Compound	Space group	System	Method	Calculated VBM–CBM gap [eV]	experimental value
Cu$_{4}$MnS$_{4}$	I-42m, tetragonal	-	HSE06	0.00	-
AlGa$_{2}$N$_{3}$	Imm2, orthorhombic	-1% biaxial strain in the (001) plane	AM05	2.53	AlGa2N3 (alloy, P63mc): band gap 4.09 eV (film, photoluminescence peak)